- PtNbS$_4$ (space group P2/m): PBEsol+DMFT electronic heat capacity coefficient γ 12.426 mJ/(mol K²)
- tetragonal SRO327 (Sr3Ru2O7): PBEsol+DMFT electronic heat capacity coefficient γ 59.10 mJ/(mol K²); vs lab value: Sr3Ru2O7 (Ccce): Sommerfeld coefficient 220 mJ/(mol K²) (by heat capacity)
- CoIrRu$_4$ (space group P3m1): PBEsol+DMFT electronic heat capacity coefficient γ 24.780 mJ/(mol K²)
- MnScC$_2$ (space group P4/nmm): PBEsol+DMFT electronic heat capacity coefficient γ 15.968 mJ/(mol K²)
- RhLaP (space group P6$_3$/mmc), (11-20) face, 4.1 Å film: PBEsol+DMFT electronic heat capacity coefficient γ 12.216 mJ/(mol K²)
- FeZnSb (space group P4/nmm): PBEsol+DMFT electronic heat capacity coefficient γ 7.056 mJ/(mol K²)
- Co$_5$Cr (space group Cmmm): PBEsol+DMFT electronic heat capacity coefficient γ 36.594 mJ/(mol K²)
- Ni$_2$CoMgB (space group P4/mmm): PBEsol+DMFT electronic heat capacity coefficient γ 3.235 mJ/(mol K²)
- cubic perovskite MoBaO$_3$ (space group Pm-3m), +3.6% biaxial strain in the (001) plane, other dimensions held: PBEsol+DMFT electronic heat capacity coefficient γ 11.240 mJ/(mol K²)
- Rh$_2$CsAs$_2$ (space group I4/mmm), (101) face, 7.7 Å film: PBEsol+DMFT electronic heat capacity coefficient γ 11.740 mJ/(mol K²)
- LiNi3 (space group Pm-3m): PBEsol+DMFT electronic heat capacity coefficient γ 30.696 mJ/(mol K²)
- Ru$_2$LaGe$_2$ (space group I4/mmm): PBEsol+DMFT electronic heat capacity coefficient γ 5.425 mJ/(mol K²)
- RuCaAsF (space group P4/nmm), (100) face, 8.1 Å film: PBEsol+DMFT electronic heat capacity coefficient γ 4.616 mJ/(mol K²)
- RhCuScSi$_2$ (space group I-4m2): PBEsol+DMFT electronic heat capacity coefficient γ 7.740 mJ/(mol K²)
- Fe$_4$VTi$_3$ (space group P4/mmm): PBEsol+DMFT electronic heat capacity coefficient γ 23.008 mJ/(mol K²)
- Ta2MoLi (space group P4/mmm): PBEsol+DMFT electronic heat capacity coefficient γ 7.744 mJ/(mol K²)
- GaPd$_4$Pt$_4$ (space group I4/mmm), on the lattice of Pt4Ni4Ga: PBEsol+DMFT electronic heat capacity coefficient γ 20.556 mJ/(mol K²)
- Hf4MnFeIr2 (space group P4/mmm), 1 + 1 superlattice: PBEsol+DMFT electronic heat capacity coefficient γ 24.064 mJ/(mol K²)
- Sn$_2$Ru (space group I4/mcm), -1.6% biaxial strain in the (100) plane: PBEsol+DMFT electronic heat capacity coefficient γ 5.391 mJ/(mol K²)
- MnCrV$_4$ (space group P4/mmm), +2.4% biaxial strain in the (100) plane: PBEsol+DMFT electronic heat capacity coefficient γ 15.108 mJ/(mol K²)
- 1T-PdSe2 (space group P-3m1), +2.25% shear strain between [0001] and [1-100]: PBEsol+DMFT electronic heat capacity coefficient γ 3.093 mJ/(mol K²)
- CoFeMn$_2$C$_4$ (space group C2): PBEsol+DMFT electronic heat capacity coefficient γ 36.360 mJ/(mol K²)
- MoZn7 (space group Fm-3m): PBEsol+DMFT electronic heat capacity coefficient γ 6.272 mJ/(mol K²)
- RhFe$_2$Cr (space group I-4m2): PBEsol+DMFT electronic heat capacity coefficient γ 31.684 mJ/(mol K²)